Task: estimate the r²SCAN+rVV10 result for C16H18CuN4O12 (P-1).
Answer: hole mass (along a) 42 m_e

Task: estimate the hybrid DFT (HSE06) result for orthorhombic In3PAsSb (C2221).
Answer: computed smallest direct gap 0.534 eV and hole mass (harmonic mean over directions) 0.088 m_e

Task: estimate the r²SCAN+rVV10 result for rhombohedral Na2AgSbI6 (R3).
Answer: energy above hull 32 meV/atom, cohesive energy 2.45 eV/atom, density 4.76 g/cm³ and formation energy with spin-orbit coupling -0.742 eV/atom

Q: What does HSE06+D3 give for orthorhombic ordered Hg0.5Cd0.5Te (Pnma)?
A: The computed band gap is 1.2 eV.

Q: What does DFT (r2SCAN) give for orthorhombic K2TaNbO6 (Imm2) (-2% biaxial strain in the (010) plane)?
A: The lowest optical phonon at the zone centre (negative if imaginary) is -184.3 cm⁻¹ and the long-wavelength refractive index (mean over directions) is 2.293.
In experiments on KTa0.5Nb0.5O3 (alloy), the refractive index is 2.275 (film, at 488 nm).

Q: What does r²SCAN+rVV10 give for K5CuPoO2 (P4/mmm)?
A: The electrons per atom (filled shells, O 2p) is 5.3 and the band centre from the valence band top (filled shells, O 2p) is -2.17 eV.

Task: estimate the MS-PBEl result for tetragonal Mg2GeSe4 (I-42m).
Answer: formation energy -0.8 eV per atom

Task: estimate the DFT-PBEsol result for face-centered cubic Ir.
Answer: elastic constant C44 285.6 GPa, Poisson's ratio (Hill average) 0.243, longitudinal speed of sound in a polycrystal 5.619 km/s, transverse speed of sound in a polycrystal 3.275 km/s and elastic Debye temperature 447.9 K
As measured, Ir (Fm-3m) has a C44 of 256 GPa (fcc, 298 K), a Poisson's ratio of 0.26 (fcc, 293 K), a longitudinal speed of sound of 5.416 km/s (cubic, 0 K), a transverse speed of sound of 3050 m/s (fcc) and a Debye temperature of 425 K (fcc, 0 K).

Q: What does r²SCAN's bands fitted to HSE06's (with spin-orbit coupling) give for tetragonal AgCd2AlS4 (I-42m)?
A: The band gap of the bands used, in HSE06 with spin-orbit coupling is 2.47 eV.

Task: estimate the r²SCAN+rVV10 result for P4132 Ta3Al2C(100) on Ia-3 Sc2O3(100) (remark: this method failed a lab check: work of separation).
Answer: work of separation 2.25 J/m²

Task: estimate the Meep, on r²SCAN result for rhombohedral ScMo2B6 (R-3m).
Answer: contrast of the mask's dense lines 96.8 % and mask's difference in best focus between two pitches 5.8 nm

Q: What does hybrid DFT (HSE06) give for triclinic HfGe4S6 (P-1)?
A: The computed band gap is 1.9 eV.

Q: What does DFT (r2SCAN) give for tetragonal Sr2PdGa7 (P-4m2)?
A: The colour CIELAB (L*) is 82, the colour CIELAB (a*) is -3, the colour CIELAB (b*) is 1 and the colour CIELAB (C*) is 3.

Q: What does DFT (r2SCAN) give for Sc3Ir2Si4 (C2/m)?
A: The states at Fermi level with spin-orbit coupling is 0.46 per eV per atom and the cohesive energy with spin-orbit coupling is 5.80 eV/atom.

Q: What does r²SCAN+U give for monoclinic SrVSiO5 (C2/c)?
A: The bulk over shear modulus is 2.20, the longitudinal sound speed is 7.33 km/s, the transverse sound speed is 3.90 km/s, the mean sound speed is 4.36 km/s, the Debye temperature is 568 K and the minimum lattice thermal conductivity is 1.6 W/(m K).

Task: estimate the r²SCAN+rVV10 result for Ge5Se4S (Cm).
Answer: formation energy -0.2 eV per atom

Task: estimate the r²SCAN + spin-orbit coupling result for cubic WMnCo2 (Fm-3m).
Answer: spin magnetisation 1.54 T

Q: What does DFT (r2SCAN) give for orthorhombic SrMg7Ag5 (Imm2)?
A: The interband ε2 (3 eV) is 4.6 and the interband ε2 (5 eV) is 2.7.

Task: estimate the SCAN result for stannite-type Cu2HgGeS4.
Answer: median energy of the optical transitions 3.619 eV

Task: estimate the HSE12s result for SrNi2As2 (I4/mmm) (-1.5% biaxial strain in the (100) plane).
Answer: computed band gap 0.0 eV
In experiments on unstrained SrNi2As2 (I4/mmm), the band gap is 0 eV (a metal, no gap).

Task: estimate the DFT (r2SCAN) result for tetragonal SmNiSb2 (P4/nmm).
Answer: field gradient Vzz (Ni) 0.87 ×10²¹ V/m², field gradient's asymmetry (Ni) 0.00, quadrupole coupling size (Ni) 3.40 MHz and highest NQR line (Ni) 1.70 MHz

Task: estimate the r²SCAN+rVV10 result for orthorhombic MnGaSe3 (Cmc21).
Answer: magnetisation 0.41 T and spin polarisation at Fermi level 100 %

Q: What does hybrid DFT (HSE06) give for a Si_{Zr} center in reidite (ZrSiO4) (I41/a)?
A: The transition level above valence band (-1/-2) is 4.76 eV and the transition level below conduction band (-1/-2) is 1.22 eV.

Q: What does rev-vdW-DF2 give for tetragonal Sr5Ge3 (I4/mcm)?
A: The density of states within about 0.4 eV of the Fermi level is 0.542 states/eV per atom.